Simulation summary

## ordered Mg0.5Zn0.5O [P4/mmm]
hybrid DFT (HSE06) results
computed minimum direct band gap: 4.651 eV
experimental value: Mg0.5Zn0.5O (alloy, P63mc): band gap = 4.5 eV (film)

## Pb4Se2Ta [P-3m1]
r2SCAN+rVV10 results
net transport spin polarization along the majority-spin direction: 0.0 %
root mean square Fermi velocity: 7.61 10⁵ m/s
min. plasma freq. over all directions: 3.25 eV
ρ × λ: 14.0 10⁻¹⁶ Ω m²
resistivity–mean free path product along the most favorable axis: 10.6 10⁻¹⁶ Ω m²
resistivity times electron mean free path along the axis where the product is largest: 38.7 10⁻¹⁶ Ω m²

## SrLaMn2O6 [R32]
DFT (r2SCAN) results
crystallographic density D_x: 6.28 g/cm3
energy of cohesion: 5.76 eV/atom
N(E_F): 0.114 per eV per atom
experimental value: La0.5Sr0.5MnO3 (alloy, rhombohedral perovskite, R-3c): density = 6.24 g/cm³ (powder XRD Rietveld)

## elpasolite (AlF6K2Na)
HSE06, on the structure from r2SCAN results
HSE06 electronic dielectric constant: 1.91

## F6InPa [R-3m]
DD-r2SCANH with spin-orbit coupling results
DD-r2SCANH minimum direct gap minus fundamental gap: 0.02 eV

## AlRu4Ti3 [Im-3m]
DFT (r2SCAN) results
atomic volume: 14 A^3/atom

## Cl4Cs2I2Sn [I4/mmm]
r2SCAN+rVV10 results
enthalpy of formation: -1.6 eV/atom

## AlB3N4 [P-43m], +3.38% shear strain between [110] and [001]
PBEsol on HSE06 bands + SOC results
one-third of the trace of the electron mobility tensor at room temperature: 730.3 cm2/V·s
p-type carrier mobility at room temperature (orientational average): 231.1 cm2/V·s

## ordered Ta0.5Nb0.5BO4 [I-4m2]
r2SCAN, for one domain at 0 K results
abs(d_33): 0.0 pC/N

## C2HfN5Ti6 [R3m], biaxial ε_∥ = -1.2%, (0001) plane
DFT (PBEsol) results
relative change in the (0001) interplanar spacing: 0.812 %

## CrB2O6 [I-42m]
DFT (r2SCAN) results
enthalpy of formation: -2.1 eV/atom

## Rb2TeO4 [Fd-3m]
DFT (r2SCAN) results
enthalpy of formation: -1.5 eV/atom

## L12 InPt3
DFT (PBEsol) results
crystallographic density D_x: 18.26 g/cm3
mean nearest-neighbour (NN) spacing: 2.823 Å
lattice constant a: 3.993 Å
average distance from the In site to its 12 nearest neighbors: 2.823 Å
experimental value: density = 18.33 g/cm³ (yixunite, given as specific gravity), a = 3.992 Å (L1_2)

## HfRaS3 [Pnma]
r2SCAN+rVV10 results
crystallographic density D_x: 6.62 g/cm3
signed distance to the hull of all other phases (positive above): 28 meV/atom
energy of cohesion: 5.63 eV/atom

## Se4SnTa [P2/m], two-dimensional (2D) nanosheet, layer count 2
PBE+D3(BJ) results
cleaving energy: 0.5 J/m2

## CuK3O [Pm-3m]
DFT (r2SCAN) results
atomic volume: 29 A^3/atom

## GaP, biaxial ε_∥ = +1.6%, (001) plane
GFN1-xTB (tight binding) results
strain-induced change in total energy: 3.711 meV/atom
mean in-plane stress σ_∥ (positive = tensile): 1.619 GPa

## AgLi3S2 [Ibam], gap: HSE06, wavelength: 589, thickness: 500
r2SCAN+rVV10 with independent particles and HSE06's gap results
electronic contribution to the relative permittivity at the independent-particle level: 4.75

## MnPtBi [F-43m]
DFT (r2SCAN) results
max. atomic moment: 4.24 μB
μ_0M_s: 0.77 T
modulus of the electron spin polarization P(E_F): 23 %
energy of the lowest non-ferromagnetic order relative to the ferromagnetic state: 94 meV per magnetic atom

## C2NbSi [P3m1]
DFT (PBEsol) results
density of states N(E) averaged over approximately E_F ± 0.2 eV: 0.605 states/eV per atom
average electron speed at the Fermi level: 2.941 10⁵ m/s
isotropic shear modulus μ (Hill approximation): 87.03 GPa
Hill Young's modulus E_H: 228.0 GPa
elastic stiffness c11: 349.0 GPa
elastic stiffness c12: 128.4 GPa

## O3ThZn [Pnma]
DFT (r2SCAN) results
crystallographic density D_x: 9.15 g/cm3
signed distance to the hull of all other phases (positive above): 165 meV/atom
energy of cohesion: 6.19 eV/atom

## Al5Ni3Ti4 [Amm2]
DFT (PBE) results
computed E_g: 0.0 eV

## Cu4Ge4La3 [Immm]
DFT (PBEsol) results
crystallographic density D_x: 7.60 g/cm3
N(E_F): 0.28 per eV per atom

## CoNa2O3 [Cm]
DFT (r2SCAN) results
remark: the magnetic order is undecided
net spin moment: 0.2 μB/atom